Calculated properties

When C$_{17}$H$_{22}$O$_5$S (P1) is calculated with DFT (LDA), the computed energy band gap is 3.05 eV.
When rock-salt indium nitride (Fm-3m) (uniaxial [111] strain of +1%) is calculated with HISS, the computed energy band gap is 1.94 eV. In experiments on unstrained InN (P63mc), the band gap is 0.7 eV (300 K, direct).
When NbCo4Al5 (P4/mmm) is calculated with OFR2, the computed energy band gap is 0.00 eV.
When the (010) face of indium manganese fluoride InMnF$_3$ (Ama2) (13.5 Å thick) is calculated with hybrid DFT (HSE06) (remark: not the ground state), the computed energy band gap is 3.44 eV.
We ran r2SCAN+U on the iron titanium oxide Fe$_9$Ti$_7$O$_{24}$ (P1) and found that its computed energy band gap is 1.08 eV.
When the calcium aluminum phosphide Ca$_3$AlP$_3$ (Cmce) is calculated with hybrid DFT (HSE06), the computed energy band gap is 1.88 eV.
When GeSn$_2$ (P3m1) (uniaxial [0001] strain of +4.5%) is calculated with DFT-PBEsol, the computed energy band gap is 0.00 eV.
When Rb$_2$SrP$_2$O$_7$ (C2/c) is calculated with hybrid DFT (HSE06), the computed energy band gap is 6.59 eV.
When wolframite-type scandium tantalate is calculated with DD-RSH-CAM with spin-orbit coupling, the computed energy band gap is 6.97 eV.
When BaIn$_2$(P$_2$O$_7$)$_2$ (C2/c) is calculated with DFT (r2SCAN), the computed energy band gap is 5.02 eV.
We ran MN15 on Ga$_2$Al$_2$As$_3$Sb (Cmm2) (uniaxial [010] strain of +2%) and found that its computed energy band gap is 2.24 eV.
When bismuth niobate (Pnna) is calculated with G0W0 with spin-orbit coupling, the computed energy band gap is 4.47 eV. In experiments on it, the band gap is 3.08 eV (powder, diffuse reflectance).
When the scandium gallium aluminum nitride ScGaAlN$_3$ (Imm2) ((001) biaxial strain, ε$_∥$ = -3%, ε$_⊥$ = 0) is calculated with LAK, the computed energy band gap is 2.16 eV.
When manganese metastannate (R-3c) is calculated with hybrid DFT (HSE06), the computed energy band gap is 2.51 eV.
When tetragonal thallium monosulfide (I4/mcm) (r2SCAN+rVV10 optimized structure) is calculated with CAM-B3LYP, the computed energy band gap is 3.60 eV. As measured, it has a band gap of 0.9 eV.
We ran hybrid DFT (HSE06) on BiMg$_2$O$_2$(PO$_4$) (Pnma) and found that its computed energy band gap is 5.08 eV.
We ran hybrid DFT (HSE06) on zinc-blende gallium nitride and found that its computed energy band gap is 3.05 eV. In the lab, it shows a band gap of 3.23 eV (β, 300 K, direct).
When a random alloy of Hg0.629Cd0.371Te (F-43m) is calculated with hybrid DFT (HSE06), the computed energy band gap is 0.50 eV.
We ran DFT (r2SCAN) on Ti$_4$O$_4$N (I4/m) and found that its computed energy band gap is 0.00 eV.
We ran PBEsol+DMFT on the hafnium nickel germanide Hf$_6$NiGe$_2$ (P-62m) and found that its computed energy band gap is 0.00 eV.
When 1T-NiTe2 (P-3m1) is calculated with r2SCAN+rVV10, the computed energy band gap is 0.00 eV. Experiment gives it a band gap of 0 eV (a metal, no gap).
We ran hybrid DFT (HSE06) on the calcium yttrium indium telluride Ca$_2$Y$_3$In$_3$Te$_8$ (R-3m) and found that its computed energy band gap is 0.61 eV.
When CuAlGe$_2$As$_4$ (I-4) is calculated with DFT (r2SCAN), the computed energy band gap is 0.51 eV.
We ran hybrid DFT (HSE06) on niobium dicarbide (P6$_3$/mmc) and found that its computed energy band gap is 0.00 eV.
When Sn3SeS3 (Cmcm) is calculated with hybrid DFT (HSE06), the computed energy band gap is 0.00 eV.
We ran DFT-PBEsol on MgAl$_2$GeN$_4$ (I-42m) and found that its computed energy band gap is 3.28 eV.
We ran DSH on Li2SiS3 (Cmc21) and found that its computed energy band gap is 5.08 eV.
We ran DFT (r2SCAN) on the calcium hafnium nitride CaHf$_3$N$_4$ (P6$_3$/mmc) and found that its computed energy band gap is 0.00 eV.
When BaP$_2$O$_4$H$_4$ (Ccce) is calculated with GW (G0W0@PBEsol), the computed energy band gap is 7.49 eV.
When Au6SnGe2 (C2/m) is calculated with DFT (r2SCAN), the computed energy band gap is 0.00 eV.
We ran hybrid DFT (HSE06) on intermetallic Ir$_3$Co$_4$ (R3m) (uniaxial strain ∥ [1-100]: +2%, transverse dimensions constant) and found that its computed energy band gap is 0.00 eV.
We ran hybrid DFT (HSE06) on Na$_2$Mn$_3$I$_2$Cl$_6$ (R-3m) and found that its computed energy band gap is 4.04 eV.